We ran r2SCAN+rVV10 on GaLiPo2 (space group P-4m2) and found that its calculated lowest direct bandgap is 0.20 eV. When NiLaF7 (space group P-1) is calculated with r²SCAN, the D_calc is 5.36 g/cc and the cohesive energy of the solid is 4.57 eV per atom. We ran PBEsol on HfO2: monoclinic HfO2 with 2 Ti and 2 H added, and 2 Hf removed, structure 020493 and found that its E − E_start is -0.56 eV. When ordered Ba0.2Ca0.8S (space group C2/m) is calculated with r2SCANh, the magnetic moment per atom is 0.00 μB/atom. We ran PBE+D3(BJ) on substitutional Sb on the Sn site (site 4 of 4) in ordered SnS1.5Se0.5 (space group P3m1) (1 in 12) and found that its ΔE_sub is 0.94 eV. We ran GGA-PBEsol on Pb4Te3Se (space group Pm-3m) and found that its elastic Debye temperature θD is 189.2 K. We ran HSE on Sr2NH (space group R-3m) and found that its calculated VBM–CBM gap is 2.72 eV. When Ru2ZrMg (space group Fm-3m) is calculated with r²SCAN, the D_calc is 8.24 g/cc, the formation energy with respect to competing phases is 98 meV/atom, the cohesive energy of the solid is 5.32 eV per atom and the electronic DOS g(EF) is 0.84 per eV per atom. When SnTi3C (space group Pm-3m) is calculated with r²SCAN, the enthalpy of formation is -0.64 eV per atom. We ran PBE+U on CuPb2O2Br (space group R-3m) (remark: without LO-TO splitting) and found that its highest optical phonon frequency at Γ is 590 1/cm. We ran r²SCAN on Sr3Os2Tc2O12 (space group R32) and found that its magnetic moment per atom is 0.00 μB/atom. We ran GGA-PBEsol on SnGaSrH (space group P3m1) (on the lattice of BaGaSnH) and found that its mean nearest-neighbour (NN) spacing is 2.211 Å and its average nearest-neighbor distance at the 3-coordinate Sr site is 2.638 Å. When gamma-CuBr (at 2 GPa) is calculated with r²SCAN, the V/N is 22.1 A^3/atom. Measurements on CuBr (F-43m) at ambient pressure find a volume of 23.03 Å³/atom (diffraction). We ran PET-OMat-S (machine-learned potential) on TaSi4C5 (space group P3m1) and found that its Voigt–Reuss–Hill shear modulus is 120.7 GPa, its Young's modulus (Voigt–Reuss–Hill average) is 301.0 GPa, its elastic stiffness c11 is 400.7 GPa, its elastic stiffness c12 is 83.52 GPa, its elastic stiffness c13 is 95.74 GPa and its elastic stiffness c33 is 436.5 GPa. When VInI3 (space group R-3) is calculated with r2SCAN+rVV10 (remark: the magnetic order is undecided), the magnetic moment per atom is 0.60 μB/atom. When TlBiF4 (space group R-3m) is calculated with r²SCAN, the magnetic moment per atom is 0.00 μB/atom. We ran r²SCAN on Sn2Cu (space group Pa-3) and found that its V/N is 22.3 A^3/atom. When Ti2CuAl (space group P4/mmm) is calculated with PET-OMAD-S (machine-learned potential), the minimum optical phonon frequency ω_min at the Γ point (imaginary modes negative) is 152.2 1/cm. When PdAg2Cl6 (space group P-31m) is calculated with HSE, the calculated lowest direct bandgap is 1.31 eV. We ran r2SCAN+rVV10 on Re3InSe4Br2 (space group P-1) and found that its enthalpy of formation is -0.55 eV per atom. We ran GGA-PBEsol on MoHfCP (space group P3m1) and found that its V/N is 13.4 A^3/atom. When OsSc2Lu2 (space group I4/mmm) is calculated with GGA-PBEsol, the D_calc is 9.23 g/cc and the electronic DOS g(EF) is 0.93 per eV per atom. We ran PET-OMAD-S (machine-learned potential) on chalcopyrite GaP0.5As0.5 (space group I-42d) and found that its Voigt–Reuss–Hill shear modulus is 41.45 GPa, its Young's modulus (Voigt–Reuss–Hill average) is 104.1 GPa, its elastic stiffness c11 is 107.6 GPa, its elastic stiffness c12 is 52.31 GPa, its elastic stiffness c13 is 52.77 GPa and its elastic stiffness c33 is 108.0 GPa. We ran PET-OMat-S (machine-learned potential) on rock-salt PbTe (space group Fm-3m) (+0.75% biaxial strain in the (001) plane) and found that its V/N is 36.0 A^3/atom. When unstrained PbTe (Fm-3m) is measured, the volume is 33.36 Å³/atom (120 K, diffraction).